In the laboratory, SrAl12O19 (P63/mmc, 64 atoms per cell) shows a unit cell volume of 596 Å³.

In the laboratory, C12H14N6Ni (P-1, Z = 1, 293 K, diffraction) shows a unit cell volume of 338 Å³.

According to lab measurements, CeVGe3 (P63/mmc, 10 atoms per cell, polycrystal, powder X-ray diffraction) has a unit cell volume of 191 Å³.

According to lab measurements, Rb6AlSb3 (P21/m, Z = 2, diffraction) has a unit cell volume of 809 Å³.

According to lab measurements, Zn (hexagonal, P63/mmc, 2 atoms per cell) has a unit cell volume of 30 Å³.

According to lab measurements, Fe3O4 (spinel, Fd-3m, 56 atoms per cell, powder, crystallite size 95 nm, X-ray diffraction) has a unit cell volume of 592 Å³.

In the laboratory, C6H8O4S (P41, Z = 4, 293 K, diffraction) shows a unit cell volume of 735 Å³.

In the laboratory, NaBi2Sb3O11 (Pn-3, Z = 4, 293 K, diffraction) shows a unit cell volume of 855 Å³.

According to lab measurements, BeH8N2F4 (Pnma, 60 atoms per cell, 200 K, diffraction) has a unit cell volume of 460 Å³.

According to lab measurements, CuAlCl4 (P-42c, 12 atoms per cell, single crystal, single-crystal X-ray diffraction) has a unit cell volume of 298 Å³.

In the laboratory, K2NaGaP2 (Ibam, Z = 4, diffraction) shows a unit cell volume of 613 Å³.

According to lab measurements, AlCo (CsCl type, Pm-3m, 2 atoms per cell) has a unit cell volume of 23 Å³.

According to lab measurements, TiS2 (P-3m1, Z = 1) has a unit cell volume of 57 Å³.

In the laboratory, Mg3Cr2Si3O12 (garnet, cubic, Ia-3d, 160 atoms per cell, synchrotron powder XRD) shows a unit cell volume of 1560 Å³.

According to lab measurements, LaSbS2Br2 (P21/c, 48 atoms per cell, diffraction) has a unit cell volume of 1370 Å³.

According to lab measurements, InP (sphalerite, F-43m, Z = 4, 291.15 K) has a unit cell volume of 202 Å³.

According to lab measurements, Ca2BN2Cl (Pnma, Z = 4, X-ray diffraction) has a unit cell volume of 410 Å³.

In the laboratory, Be2Zr (C32, P6/mmm, 3 atoms per cell) shows a unit cell volume of 41 Å³.

In the laboratory, EuAgSb (P63/mmc, Z = 2) shows a unit cell volume of 162 Å³.

In the laboratory, Li5Sn2 (R-3m, hexagonal axes, Z = 3) shows a unit cell volume of 386 Å³.

According to lab measurements, ScPd3 (Pm-3m, Z = 1, diffraction) has a unit cell volume of 63 Å³.

According to lab measurements, GdCo2Ge2 (CeAl2Ga2 type, I4/mmm, Z = 2) has a unit cell volume of 161 Å³.

According to lab measurements, LiCoO2 (α-NaFeO2 type, R-3m, hexagonal axes, Z = 3) has a unit cell volume of 96 Å³.

According to lab measurements, C10H9ClN2O (P-1, Z = 2, 294 K, diffraction) has a unit cell volume of 481 Å³.